First-principles data

When CaMg(CO3)2 (R-3) is measured, the shear modulus is 45 GPa (dolomite, isotropic polycrystal average), the Young's modulus is 116.6 GPa (dolomite), the Poisson's ratio is 0.292 (trigonal, 298 K, Hill average of single-crystal stiffnesses, ultrasonic pulse), the C11 is 205 GPa (dolomite, 298 K), the C12 is 71 GPa (ultrasonic) and the C13 is 57.4 GPa (dolomite). AM05 predicts that dolomite CaMg(CO3)2 (R-3) has a G (polycrystalline average) of 44.3 GPa, a Young's modulus (isotropic average) of 114 GPa, a ν_iso of 0.287, a c11 of 193 GPa, a c12 of 65.0 GPa and a c13 of 54.9 GPa.

r2SCAN meta-GGA predicts that AlMg₂AgS₄ (I-42m) (at 600 kelvin) has a κL ∥ a (within one 100 nm grain) of 1.3 W/(m·K), a κL along b in a single 100 nm grain of 1.3 W/(m·K) and a lattice thermal conductivity along the c axis within a single 100 nm grain of 1.4 W/(m·K).

r2SCAN meta-GGA predicts that a dilute Bi solute in Al31Bi (Pm-3m) has a solution energy E_sol of the solute of 2.13 eV, an E_sol(dopant) at the solubility limit of 2.14 eV, a ΔV per solute atom of 19.1 Å3 and a binding energy E_bind between a dopant atom and a vacancy of 0.52 eV.

HSEsol gives a sheet of GaB3N2P2 (-2% uniaxial strain in its plane, at right angles to a shortest lattice vector) (remark: doubtful: the cell may not be fully relaxed) an IP of 5.88 eV.